Calculated properties

Li2CoSiO4 (space group Pmn2_1) by HSE -> sizes of the largest moments within atomic spheres (Co) 2.53 μB
Ti2MoCo (space group P4/mmm) by r²SCAN -> states at the Fermi level per eV per atom of its element (Ti 3d) 0.50, states at the Fermi level per eV per atom of its element (Mo 4d) 0.79, states at the Fermi level per eV per atom of its element (Co 3d) 0.40
C6H4Cl2N2NiS (space group Pmma) by r2SCAN+rVV10 -> electrons per atom (filled shells, H 1s) 0.7, band centre from the valence band top (filled shells, H 1s) -5.85 eV, electrons per atom (filled shells, S 3p) 3.1, band centre from the valence band top (filled shells, S 3p) -4.77 eV, electrons per atom (filled shells, Cl 3p) 5.6, band centre from the valence band top (filled shells, Cl 3p) -2.28 eV
SrNiZn2 (space group Cmcm) by r²SCAN (remark: metallic, and in good metals electrons carry most of the heat) -> bulk over shear modulus 2.11, longitudinal sound speed 3.84 km/s, transverse sound speed 2.07 km/s, mean sound speed 2.31 km/s, Debye temperature 254 K, minimum lattice thermal conductivity 0.60 W/(m K)
wolframite-type InVO4, vacancy on the vanadium sublattice (v(V)) by r2SCAN with HSE06 band edges (remark: further charges may be stable) -> emission width at 300 K (electron capture at charge 0) 0.60 eV
C7H20ClO2PSi2 (space group P-1) by r2SCAN+rVV10 -> energy above hull 116 meV/atom, cohesive energy 4.10 eV/atom, density 1.34 g/cm³
crystalline Ta3WN4 on amorphous HfO2 with 7 O/nm² between them by r²SCAN (remark: a learned potential made the glass; this method failed its lab check) -> effective work function 5.196 eV
CsBeCrSe3 (space group Cmcm), at 300 K by r2SCAN+rVV10 -> frequency below which heat is carried (50%) 58 cm-1, frequency below which heat is carried (90%) 149 cm-1
CdCr2S4 (space group I4_1/amd) by LDA -> largest spin moment on one atom 3.252 μB [measured: CdCr2S4 (normal cubic spinel, Fd-3m): ordered moment 3 μB (single crystal, for Cr, 2 K, SQUID magnetometry)]
InTe2 (space group Pa-3) by MS-B86bl -> computed band gap 0.00 eV
HfTiCu2Si4 (space group P4mm), (112) surface, top layer Si, then TiCu2 and, on the other side, top layer Si, then HfSi2 by r²SCAN -> mean surface energy 1.80 J/m², mean tensile surface stress averaged over directions 2.1 N/m
Zr contact to Ga2AsSb (001) by r2SCAN with HSE06 band edges (remark: this method failed a lab check: a barrier's change between two contacts on one III–V crystal; this method failed a lab check: a barrier's change between two nitrides or other such compounds on Si or Ge) -> electron barrier 0.02 eV, hole barrier 0.39 eV
GdMnO3 (space group Pnma), at 600 K by r2SCAN+U -> frequency below which heat is carried (50%) 67 cm-1, frequency below which heat is carried (90%) 388 cm-1
GdAl0.625Ga0.375O3 (space group Pnma), random mixed crystal by r²SCAN -> mean sizes of spin moments in atomic spheres (Gd) 6.86 μB
LiZnN (space group F-43m) by r²SCAN -> rms displacement along one axis at 0 K (Li) 0.076 Å, rms displacement along one axis at 0 K (Zn) 0.042 Å, rms displacement along one axis at 0 K (N) 0.053 Å
α-Mg2C3 by r²SCAN -> rms displacement along one axis at 0 K (Mg) 0.054 Å, rms displacement along one axis at 0 K (C) 0.057 Å
ZrNi12 (space group I4/mmm) by r2SCAN + spin-orbit coupling -> magnetic anisotropy constant -0.74 MJ/m³, magnetic anisotropy energy -0.057 meV per magnetic atom, spin magnetisation 0.47 T
NaLaSn2Se4 (space group P2/m) by r2SCAN+rVV10 -> electron density of states mass 0.95 m_e, effective density of conduction states at 300 K 2.3e+19 per cm³, distance to the next conduction band 0.40 eV, hole mass 0.58 m_e, hole density of states mass 0.57 m_e, effective density of valence states at 300 K 1.1e+19 per cm³
1T-ZrS2 (space group P-3m1) by HSE06+D3 -> lattice constant a 3.623 Å, lattice constant c 5.642 Å [measured: a = 3.66, c = 5.85 Å (C6 (CdI2 type), 298 K)]
I4/mmm Sr4As2O(001) on R-3c Ga2O3(10-11) by r2SCAN+rVV10 -> work of separation 1.66 J/m², shortest distance across 2.37 Å, interface dipole -1.67 eV
Ga2GeO5 (space group Pnnm), holes by r2SCAN + spin-orbit coupling (remark: The holes are so heavy that they may hop rather than move in bands, which the calculation assumes) -> Seebeck coefficient at 300 K (doping 1e+18 per cm³) 714 μV/K, Seebeck coefficient at 300 K (doping 1e+19 per cm³) 516 μV/K, Seebeck coefficient at 300 K (doping 1e+20 per cm³) 320 μV/K, Seebeck coefficient at 300 K (doping 1e+21 per cm³) 142 μV/K
Y2AuGa7 (space group P4mm) by r²SCAN -> interband ε2 (3 eV) 19, interband ε2 (5 eV) 7.2
Hf2GeC (space group P63/mmc) by r²SCAN -> states at Fermi level with spin-orbit coupling 0.35 per eV per atom
TlAcI (space group R-3m) by r2SCAN+rVV10 shifted to the HSE06 gap -> computed onset above band gap 0.52 eV, onset of direct absorption at 10 per μm 1.57 eV, direct absorption at 589 nm 61 per μm, efficiency of an ideal solar cell 0.5 μm thick by direct absorption 14.0 %
Hf2V3Mo2 (space group C2/m) by PET-MAD-S 1.6 (machine-learned potential) -> volume 16.3 Å³ per atom
CeCu2In (space group Fm-3m) by r²SCAN -> rms displacement along one axis at 0 K (Ce) 0.035 Å, rms displacement along one axis at 0 K (Cu) 0.056 Å, rms displacement along one axis at 0 K (In) 0.039 Å
TaRhPt3 (space group C2/c) by r²SCAN -> wavelength (dip in reflectance) 540 nm, reflectance (dip in reflectance) 55 %
MnPdCu4 (space group F-43m), neutral Mn-on-Pd antisite defect (MnPd), 24-atom simulation cell by LDA -> density of states within about 0.4 eV of the Fermi level 0.593 states/eV per atom, spin polarisation near the Fermi level -32.29 %, net spin moment of the cell 20.17 μB, largest spin moment on one atom 3.682 μB
SnF4 (space group P21/c) by HSE -> computed band gap 5.90 eV
Zr2Nb2Pd (space group I4/mmm) by r²SCAN -> electrons per atom (filled shells, Zr 4d) 3.0, band centre from the Fermi level (filled shells, Zr 4d) -1.87 eV, electrons per atom (filled shells, Nb 4d) 4.3, band centre from the Fermi level (filled shells, Nb 4d) -1.57 eV, electrons per atom (filled shells, Pd 4d) 9.2, band centre from the Fermi level (filled shells, Pd 4d) -3.82 eV
CaZrN2 (space group R-3m) by perturbation theory (r2SCAN) -> electronic permittivity, as AMSET was given it 8.6
PbAlO(BO3) (space group Pnma) by r²SCAN -> shear modulus 53.4 GPa, Young's modulus 133 GPa, Poisson ratio 0.25, density 6.32 g/cm³, hydrostatic bulk modulus 77.7 GPa, universal anisotropy index 3.2